With PBEsol, we obtain for 2H-AlN (-1% uniaxial strain along [0001]) a mean atomic volume of 10.4 Å^3/atom. In experiments on unstrained AlN (P63mc), the volume is 10.43 Å³/atom (diffraction).